First-principles data

Formula  Symmetry  Theory  Volume at 300 K from a machine-learned potential including vibrational effects [Å^3/atom]  observed
Ba4Rh6Sb6Sr  No. 229  a learned potential, at 300 K with vibrations, on a structure that the potential relaxed and DFT didn't  24.83  -
Ho2TcIn  Fm-3m  a learned potential, at 300 K with vibrations, on a structure that the potential relaxed and DFT didn't  22.34  -
Ba2Bi2Zn  No. 72  a learned potential, at 300 K with vibrations, on a structure that the potential relaxed and DFT didn't  37.14  volume = 36.96 Å³/atom (200 K, diffraction)